At the r²SCAN+rVV10 level, F-43m InSb(110) on I41/amd HfSiO4(101) shows an ideal work of separation of 0.49 J m-2, a shortest distance across the interface of 2.37 Å and a dipole-induced potential shift at the interface of 0.50 eV.
According to rVV10, rhombohedral Zr₃S₂Se₄ in R3 (+2% [0001] uniaxial strain, lateral dimensions fixed) has a strain energy of 1.204 meV/atom and a uniaxial stress σ (positive in tension) of 0.727 GPa.
According to r²SCAN+rVV10, triclinic C₇H₁₃N₃ in P1̄ has a B0 of 11 GPa.
According to r²SCAN, hexagonal cesium zinc arsenide CsZnAs in P6̄m2 has a calculated band-gap energy of 0.74 eV.
At the r²SCAN level, orthorhombic Sn₃B₃O₇F in Pna2₁ shows an electron effective mass along b of 1.6 mₑ, a conduction-band effective mass along c of 2.2 mₑ and an a-axis electron effective mass of 2.9 mₑ.
At the r²SCAN and r²SCAN+rVV10 level, monoclinic BaCaSiS₄ in P2₁/m (remark: has imaginary modes) shows an electronic dielectric constant of 4.57, a refractive index of 2.14, a birefringence magnitude of 0.024, a below-bandgap Fresnel reflectance of 0.131, an electronic polarizability αe of 22.2 Å³ per formula unit and a highest longitudinal-optic (LO) polar mode frequency of 597 cm⁻¹.
According to r²SCAN+rVV10 with HSE06 band edges, interstitial As in Ca2MgAs2 in Cmc21 (in the growth that favours it most) (remark: further charges may be stable) has a formation energy at the VBM for charge state +3 of 1.69 eV, a formation energy at the VBM for charge state +2 of 1.43 eV, a formation energy at the VBM for charge state +1 of 1.45 eV, a formation energy at the VBM for charge state 0 of 2.27 eV, a formation energy at the VBM for charge state -1 of 2.94 eV and a formation energy at the VBM for charge state -2 of 5.47 eV.
At the r²SCAN level, In4Al2N3P3 in C222 (remark: without LO-TO splitting) shows a highest phonon wavenumber at q = 0 (without LO–TO splitting) of 557 cm⁻¹.
According to r²SCAN+rVV10, C5H5BrClN in Pca21 has a bromine 4p occupation number per atom of 4.9, a DOS-weighted average of E − E_VBM over occupied Br 4p states of -2.49 eV, a chlorine 3p occupation number per atom of 5.7 and a DOS-weighted average of E − E_VBM over occupied Cl 3p states of -0.30 eV.
At the r²SCAN shifted to the HSE06 gap level, monoclinic barium phosphide BaP₃ in C2/m shows a static refractive index n(0) of 3.15, an electronic dielectric constant of 9.93, a refractive index n (λ = 589 nm) of 3.60, a double refraction at long wavelengths of 0.561, an optical anisotropy Δn (589 nm) of 0.494 and a lowest photon energy with direct absorption coefficient α_dir ≥ 1 μm⁻¹ of 0.98 eV.
At the r²SCAN+SOC level, rhombohedral In₃AlSb₂As₂ in R3m (remark: doubtful: it includes the strain energy of another functional's geometry) shows an enthalpy of formation of -0.31 eV atom⁻¹.
Measurements on InSb2S4Cl (C2/m) find a band gap of 1.8 eV (UV-vis diffuse reflectance). At the revPBE level, monoclinic InSb₂S₄Cl in C2/m (remark: it relaxed far from the starting structure) shows a calculated minimum vertical gap between the valence and conduction bands of 1.66 eV.
According to r²SCAN+U, monoclinic copper titanium oxide Cu₃TiO₄ in C2/m has a net spin moment of 0.00 Bohr magnetons per atom.
At the HSE06 + spin-orbit coupling level, KCuHfS3 in Cmcm shows a relaxation-time-normalized electrical conductivity of the undoped crystal at 900 K of 0.00043 ×10¹⁸ per Ω m s.
At the r²SCAN level, hexagonal vanadium indium aluminum carbide V₄InAlC₂ in P6̄m2 (at 9 gigapascals) shows a calculated band-gap energy of 0.00 eV.
At the r²SCAN level, Y4Al5Si6 in Cmc21 shows a free-carrier plasma frequency of 2.00 eV, a √⟨v_F²⟩ of 2.78 ×10⁵ m/s, an electrical resistivity times electron MFP of 38.5 ×10⁻¹⁶ Ω m², a minimum plasma energy ħω_p of 1.66 eV, a max. plasma freq. of 2.53 eV and a ρλ along the most favorable axis of 26.7 ×10⁻¹⁶ Ω m².